Simulation summary

According to r2SCAN+rVV10, SbSe2 (R-3m) has an atomic volume of 26.7 Å³/atom. At the r2SCAN+rVV10 level, disilicon dinitride oxide (010)/silver sulfate (001) shows a W_sep of 1.94 J m⁻², a smallest cross-interface atomic separation of 1.73 angstrom and a dipole-induced potential shift at the interface of 0.887 eV. According to r2SCAN with HSE06 band edges, a substitutional O impurity at the Se site in RhPSe (P213) (at the defect's most favorable μ limit) has a defect formation energy E^f for a mid-gap Fermi level of 1.61 eV. At the r2SCAN-L level, Mg3Al3Si2TaO14 (P321) (remark: doubtful) shows a hole eff. mass (directional harmonic avg.) of 5.397 m₀. According to r2SCAN+rVV10 and r2SCAN, Ba2P2S6 (P21/c) has a Fröhlich electron-phonon coupling parameter for holes of 3.30, a polaronic binding energy of a hole of 80 meV, a h⁺ polaron eff. mass of 4.0 m₀ and an averaged LO-phonon energy ELO of 23 meV. At the r²SCAN level, Mg3Ga3Sn (Cmmm) shows a Sn-site Vzz of -6.63 ×10²¹ V/m² and a Sn-site field-gradient asymmetry parameter of 0.24. At the r2SCAN+U, with HSE06's ε∞ level, NiBa4O5 (P4/nmm) shows a total (electronic + ionic) dielectric constant of 38.9. According to HSE06, ZrP2Se6 (R3) has a calculated monolayer band gap of 2.53 eV. At the r²SCAN level, CaYIn (P63/mmc) shows an interband imaginary permittivity ε″ at 0.5 eV of 16, an interband imaginary permittivity ε″ at 0.75 eV of 21, an interband imaginary permittivity ε″ at 1 eV of 28, an interband imaginary permittivity ε″ at 1.25 eV of 34, an interband imaginary permittivity ε″ at 1.5 eV of 35 and an interband imaginary permittivity ε″ at 2 eV of 17. According to r2SCAN+rVV10, VLiCs2S4 (Fddd) has a closest V–S contact distance of 2.15 angstrom, a closest Li–S contact distance of 2.37 angstrom and a closest Cs–S contact distance of 3.51 angstrom. According to r²SCAN, CuZnS2O8 (P21/c) (at a temperature of 600 K) has a lattice component of thermal conductivity (κl) of 1.6 W m-1 K-1, an isotopically pure lattice thermal conductivity of 1.6 W m-1 K-1, a lattice thermal conductivity κL for 100 nm grains of 1.5 W m-1 K-1, a lattice thermal diffusivity αL of 0.50 mm²/s, a CV of 3.10 MJ/(m³ K) and a heat-capacity-weighted anharmonic linewidth-to-frequency ratio in percent of 5.9. According to r2SCAN+rVV10, a-In0.56Si0.25Sn0.11Zn0.08O1.64 (remark: a learned potential made the glass) has a κ_min (Cahill-Pohl, 300 K) of 0.91 W m-1 K-1, a high-temperature amorphous limit of thermal conductivity (Cahill–Pohl) of 1.0 W m-1 K-1, a longitudinal speed of sound of 5.05 km/s and a transverse elastic wave velocity of 2.52 km/s. At the HSE06 level, the (10-10) facet of TlBr (P63/mmc) (11.6 Å thin film) shows a calculated direct band gap of 3.260 eV. When bulk TlBr (Pm-3m) is measured, the smallest direct gap is 3.05 eV (optical). According to r2SCAN shifted to the HSE06 gap, PaTeClO6 (Imma) has a RI at 589 nm (along a) of 1.84, a n (E ∥ b, λ = 589 nm) of 1.80 and a refractive index at 589 nm for light polarized along c of 1.92. According to r2SCAN+U, MoSr3NaO6 (C2/c) has an average Bader volume per Na atom of 8.0 Å3, an average Bader volume per Sr atom of 16.7 Å3, an average Bader volume per Mo atom of 9.2 Å3 and an average Bader volume per O atom of 15.0 Å3. According to HSE06, ThSiO4 (I41/amd) has a calculated minimum direct energy gap of 7.01 eV, a calculated fundamental gap including spin–orbit effects of 6.92 eV and a calculated SOC-corrected minimum direct gap of 7.02 eV. According to r²SCAN, GaIrLa2 (P21/m) has a net spin moment of 0.00 μB per atom. According to r²SCAN, a dilute V solute in Be2Zr (P6/mmm) (remark: it replaces Zr; Another defect let the crystal relax to a form that is 5 meV per atom lower, so the crystal may be unstable, though in a metal so small a gain may come from the sampling of k-points) has a ΔH_soln (at solute saturation) of 1.04 eV, a volume change ΔV of -11.1 Å³ per solute atom and an impurity magnetic moment of 1.0 μB. At the r2SCAN+rVV10 level, RhCs3O3 (Cmcm) shows an average Bader volume per Cs atom of 33.9 Å3, an average Bader volume per Rh atom of 21.3 Å3 and an average Bader volume per O atom of 16.8 Å3. At the r²SCAN level, AgPdBa3 (Cmcm) shows a mass density of 5.13 g/cm3. At the r2SCAN+rVV10 shifted to the HSE06 gap level, AuLaBaSe2S (Cmcm) shows a RI at 589 nm (along a) of 2.95, a n (E ∥ b, λ = 589 nm) of 2.87 and a refractive index at 589 nm for light polarized along c of 2.88. According to r²SCAN, IrRh6Mn (P4/mmm) has a N(EF) of 0.96 per eV per atom. At the r2SCAN+rVV10 shifted to the HSE06 gap level, WSeS (P-3m1) shows a calculated offset of the absorption onset above the band gap of 0.78 eV, a photon energy hν at the 10 per micron onset of direct absorption of 2.31 eV, a direct-transition absorption coefficient α(589 nm) of 6.6 per μm and an ideal solar cell efficiency for a 0.5 μm thick absorber with direct absorption only of 13.2 %. According to LDA, Ga4Al2P3As3 (Pm) (remark: doubtful: it includes the strain energy of another functional's geometry) has a formation energy per atom of -0.41 eV/atom. At the r²SCAN level, YZrF7 (P21) (remark: without LO-TO splitting) shows a top zone-centre optical mode of 636 cm^-1. At the r2SCAN+rVV10 level, CsGdMnSe3 (Cmcm) (at 600 K) shows a median vg of heat-carrying phonons along the κ_max direction of 1.2 km/s and a median relaxation time τ of the heat carriers in the direction of maximum thermal conductivity of 3.9 ps. At the r2SCAN+rVV10 level, IrTaSe4 (Pmn21) shows an exfoliation energy (E_exf) of 21.9 meV/Å², an E_exfoliation of 77 meV per atom, an ionisation energy of the monolayer of 5.32 eV and a χ (monolayer) of 4.91 eV. According to r²SCAN, CaAu2F8 (P4/mcc) has an electron DOS mass mde of 2.4 m₀, a 300 K effective density of conduction-band states NC of 9.4e+19 cm^-3, an energy separation to the next conduction band of 0.06 eV, a valence-band hole effective mass of 3.8 m₀, an effective hole mass for density of states calculations of 6.4 m₀ and a hole effective density of states (Nv) at room temperature of 4e+20 cm^-3. At the r²SCAN level, TiMnCoGa (F-43m) shows a magnetisation μ0M of 0.96 T and a DOS spin polarization at EF of -30 %. At the r²SCAN level, Ni4Mn3Ge4 (Immm) shows a formation energy per atom of -0.26 eV/atom. According to OFR2, HfTiZn2 (P4mm) (on the lattice of HfTiAg2) has a density of electronic states g(E) within roughly 0.2 eV on either side of the Fermi level of 0.720 states/eV per atom and an average electron speed at the Fermi level of 3.488 10⁵ m/s. According to r²SCAN, the (104) facet of Pt5Co3 (P4/mmm) (top layer Pt5Co3, then Pt5Co3) has a surface energy per unit area of 1.81 J m⁻².